- AgPdSc (Cmcm): LDA (remark: doubtful: it includes the strain energy of another functional's geometry) E_form -0.61 eV atom⁻¹
- Br₃CsHf (P6₃/mmc): PBEsol E_form -1.44 eV atom⁻¹
- MgAg2Zn2Ga2 (C2/m): r2SCAN E_form -0.02 eV atom⁻¹
- GeNb₃O₆ (P6₃22): PBEsol E_form -2.25 eV atom⁻¹
- KCO2H (Cmcm): SCAN (remark: doubtful: it includes the strain energy of another functional's geometry) E_form -1.43 eV atom⁻¹; vs experiment: formation enthalpy -679.7 kJ/mol (298.15 K, critically evaluated thermochemical data)
- CaMgO₄Sn (P2₁/c): r2SCAN E_form -2.61 eV atom⁻¹
- Sr3GeO (R-3): r2SCAN+rVV10 E_form -1.34 eV atom⁻¹
- Ag₂K₂PuTe₄ (C2/m): r2SCAN+rVV10 E_form -0.94 eV atom⁻¹
- MnPO4 (Pnma): r2SCAN+U E_form -2.32 eV atom⁻¹
- GeSSe (I2₁2₁2₁): r2SCAN+rVV10 E_form -0.35 eV atom⁻¹
- Zr3AuC2 (P63/mmc): r2SCAN E_form -0.87 eV atom⁻¹
- CsI₃Zn (Cmc2₁): r2SCAN+rVV10 E_form -1.15 eV atom⁻¹
- Li₂Na₂SSe (P4mm): r2SCAN E_form -1.39 eV atom⁻¹
- Nb₅Ta₂V₅ (P2/m), 1 + 1 superlattice: LDA (remark: doubtful: it includes the strain energy of another functional's geometry) E_form 0.10 eV atom⁻¹
- Br₆K₂Na₃Tl (C2/m): r2SCAN+rVV10 E_form -1.70 eV atom⁻¹
- CrITe₂ (C2/m): r2SCAN+rVV10 (remark: doubtful: it includes the strain energy of another functional's geometry) E_form -0.48 eV atom⁻¹